DFT results

crystal	space group	case	theory	remark	result	lab value
ZrNiGe	R3m	-	GGA-PBE	-	net magnetic moment 0.00 μB per atom	-
W2IrCu	Pmm2	-	GGA-PBEsol	-	formation energy 0.00 eV per atom	-
CsTlBi2S4	P2/m	-	r2SCAN+rVV10	-	lowest optical vibration at Γ -38 cm⁻¹; highest vibration at Γ, with the longitudinal shift 266 cm⁻¹	-
2H-SnS2	P-3m1	point defect Al_Sn, under -2.4% of biaxial strain in the (0001) plane, 11.1% Al	r²SCAN	doubtful	calculated widest gap near the Fermi level 1.616 eV	undoped SnS2 (hexagonal, P-3m1): band gap 2.3 eV
rocksalt ZrB	-	-	LDA	without LO-TO splitting	highest zone-center phonon frequency 450 cm⁻¹	-
rutile-type RuO2	-	-	GGA-PBEsol	-	lattice constant a 4.466 Å; lattice constant c 3.092 Å; density 7.167 g/cm³; mean distance to the nearest neighbour 1.933 Å; shortest distance from O to its first shell of neighbours 1.933 Å; longest distance from O to its first shell of neighbours 1.972 Å	a = 4.51, c = 3.11 Å (tetragonal), density 6.97 g/cm³ (tetragonal, relative density)
Mg2IrSn2	Pn-3m	-	GGA-PBE	-	formation energy -0.12 eV per atom	-
AcHO	F-43m	-	r2SCAN+D4	-	calculated band gap 4.09 eV	-
AlSi34BC34N2	P3m1	Sc on Si's site	the study of a defect (r2SCAN, against HSE06's band edges, with one trapped carrier's self-interaction removed)	-	defect's formation energy in mid-gap, under the growth that favours it 2.59 eV; peak energy of the acceptor's emission 2.03 eV; defect's classical barrier to capture 2.94 eV	-
ErNb4C5	R-3m	-	GGA-PBEsol	-	shear modulus 194 GPa; Young's modulus 473 GPa	-
Bi2TeS2	R3m	-	r2SCAN+D4	-	formation energy -0.38 eV per atom	-
ordered Hf0.5Ti1.5N	Amm2	-	r²SCAN	-	lowest optical phonon at the zone centre (negative if imaginary) 65.75 cm⁻¹	-
Sc(SO4)Br	Pnma	-	HSE	-	calculated least direct gap 4.90 eV	-
NaBiO2	C2/c	-	r²SCAN	-	density 7.06 g/cm³; cohesive energy 3.74 eV/atom	-
ordered Ta0.25Nb0.75	P4/mmm	-	r²SCAN	-	density of states within about 0.2 eV of the Fermi level 1.434 states/eV per atom; mean Fermi velocity 5.006 10⁵ m/s; Drude plasma energy (mean over directions) 8.503 eV; Drude plasma energy (in the basal plane) 8.418 eV; Drude plasma energy (along c) 8.671 eV; resistivity times mean free path, ρλ (mean over directions) 4.399 10⁻¹⁶ Ω m²	-
CaCN2	R-3m	-	GW (G0W0 from PBEsol)	-	calculated band gap 5.47 eV	-
B33 ZrCu	-	-	r²SCAN	-	volume 17.4 Å³ per atom	-
kotulskite (PdTe)	P63/mmc	-	PET-OMAD-S (machine-learned potential)	without LO-TO splitting	highest zone-center phonon frequency 189 cm⁻¹	-
LiPdPtZn	F-43m	-	r²SCAN	-	phonon-limited resistivity at 300 K along the best direction in r2SCAN 3.45 μΩ cm; ratio of the highest to the lowest resistivity by direction in r2SCAN 1; phonon-limited resistivity at 77 K by Ziman's formula in r2SCAN 0.60 μΩ cm; rise of the phonon-limited resistivity with temperature at 300 K in r2SCAN 0.37 % per K; Drude lifetime of the electrons at 300 K in r2SCAN 32.5 fs; plasma energy in r2SCAN 6.61 eV	-
rocksalt NaCl	-	-	GGA-PBEsol	-	volume 21.9 Å³ per atom	volume 21.99 Å³/atom (293 K, diffraction)
cubic BaF2	-	+3% uniaxial strain along [110]	PET-OMAD-S (machine-learned potential)	-	volume 19.7 Å³ per atom	unstrained BaF2 (Fm-3m): volume 19.86 Å³/atom (diffraction)
BaAg2S2	I41/amd	-	r²SCAN	-	volume 26.8 Å³ per atom	BaAg2S2 (P-3m1): volume 23.97 Å³/atom (diffraction)
Ti4NbC4N	Imm2	-	r²SCAN	-	formation energy -1.14 eV per atom	-
Li2PdSb	F-43m	-	anisotropic Eliashberg theory in PBEsol	-	superconducting temperature by anisotropic Eliashberg theory 0.3 K	-